Argon's ionization potential is 15.76 eV. Tables give the ionization potential of palladium as 8.34 eV. In the gas phase, magnesium has an ionization potential of 7.65 eV as a free atom. The ionization potential of uranium is 6.19 eV. The ionization potential of molybdenum is 7.09 eV. For nickel, the ionization potential is 7.64 eV. The ionization potential of the praseodymium atom is 5.47 eV. Es has an ionization potential of 6.37 eV. The measured ionization potential of yttrium is 6.22 eV. For americium, the ionization potential is 5.97 eV.